Simulation summary

crystal  symmetry  system  experiment  theory  remark  result
amorphous AlSiOx (Al:Si = 67:33)  -  -  -  r²SCAN with HSE06's shift  a learned potential made the glass  calculated optical band gap Eg from the Tauc plot 5.97 eV; n (λ = 633 nm) 1.606
wurtzite AlN  -  sulfur-nitrogen pair (S_N–N_i)  -  r²SCAN  -  metastable acceptor ionization energy (0/-1) 4.60 eV
wurtzite GaN  P63mc  -  volume = 11.52 Å³/atom (diffraction)  r²SCAN  -  average volume per atom 11.4 Å³/atom
Gd3BiTi4O14  P21  -  -  r²SCAN+U  -  average volume per atom 12.1 Å³/atom
CaSrTe2  P4/mmm, no. 123  -  -  r²SCAN shifted to the HSE06 gap + spin-orbit coupling  -  calculated energy difference ΔE (absorption onset minus band gap) 0.88 eV; lowest photon energy with direct absorption coefficient α_dir ≥ 10 μm⁻¹ 3.31 eV; α at 589 nm (direct transitions only) 0.0052 per μm; limiting efficiency of a 0.5-micrometre-thick solar cell based on the direct absorption spectrum 3.8 %
LiTlGa2Cl8  R-3  -  -  HSE06  -  calculated minimum direct band gap 6.25 eV; calculated Eg (with SOC) 5.89 eV; calculated SOC-corrected minimum direct gap 5.93 eV
Pm-3m Ni3Ge(100) on P-1 HfZrO4(001) [baddeleyite (001)]  -  -  -  r²SCAN+rVV10  -  minimum interfacial distance 1.90 Å; dipole-induced potential shift at the interface 0.35 eV
(0001) IrSb surface  P6_3/mmc, no. 194  Sb-terminated, with Ir beneath and, on the other side, Ir-terminated, with Sb beneath  -  r²SCAN  -  avg. surface energy γs 1.77 J/m²; average tensile surface stress (τ11 + τ22)/2 2.2 N/m
TaSrNO2  Ima2, no. 46  -  -  HSE06  -  average volume per atom 13.1 Å³/atom
YbLaH2O4  Pm, no. 6  -2.4% equibiaxial strain in (100)  -  HSE06  -  unit cell dimension a 4.404 Å; unit cell dimension b 3.630 Å; lattice constant c 5.999 Å; density ρ 6.869 g/cm3; ⟨dNN⟩ 1.614 Å; smallest first-neighbour distance of ytterbium 2.214 Å
Ti2Te  I4/mmm, no. 139  -  -  r²SCAN  -  average partial charge on titanium by Bader partitioning 0.65 e; average partial charge on tellurium by Bader partitioning -1.29 e
C14H14N4O6  P-1  at 2 GPa  -  DD-RSH-CAM  -  calculated Eg 5.47 eV